Q: What does HSE06 give for cubic CoP3 (space group Im-3, No. 204)?
A: The lattice constant a is 7.657 Å.
Measurements on CoP3 (Im-3) find a = 7.707 Å.

Q: What does r²SCAN give for tetragonal CaMgIn (space group P4/nmm, No. 129) (at 2 GPa)?
A: The lattice constant a is 4.412 Å, the unit cell dimension c is 8.183 Å, the D_calc is 3.736 g/cm3 and the average nearest-neighbor distance is 3.068 Å.

Task: estimate the r²SCAN result for YAl2 (space group Fd-3m).
Answer: lattice constant a 7.858 Å
As measured, it has a = 7.863 Å (powder XRD).

Q: What does r²SCAN give for monoclinic In8Ga4B4As15N (space group Cm, No. 8)?
A: The lattice constant a is 13.82 Å, the lattice parameter b is 7.863 Å and the unit cell dimension c is 13.91 Å.

Q: What does AM05 give for cubic LaV2Al20 (space group Fd-3m, No. 227)?
A: The lattice constant a is 14.471 Å.
Measurements on it find a = 14.623 Å (293 K, diffraction).

Task: estimate the HSE06 result for P at the O position (PO) (site 1 of 9) in monoclinic La4LuScO9 (space group Cm, No. 8) (1 out of 18).
Answer: lattice constant a 19.60 Å, lattice parameter b 3.980 Å, unit cell dimension c 6.396 Å, average distance from the dopant atom to the nearest neighboring atom 2.643 Å and relative change in volume per atom 3.351 %

Task: estimate the HSE06 result for Ge at the O position (GeO) (site 3 of 3) in thortveitite-type Y2Si2O7 (doped with 14.3% germanium).
Answer: lattice constant a 7.193 Å, lattice parameter b 9.833 Å, unit cell dimension c 4.850 Å, average distance from the dopant atom to the nearest neighboring atom 2.158 Å and relative change in volume per atom 15.23 %